{"formula": "A15 Nb3Pb", "sg": "Pm-3n", "xc": "HSEsol", "formation enthalpy [eV/atom]": 0.0, "experiment": "formation enthalpy = -41.6 kJ/mol (high-temperature direct synthesis calorimetry)"}
{"formula": "InAl3BAs5", "sg": "R3m", "xc": "mBEEF", "formation enthalpy [eV/atom]": -0.3}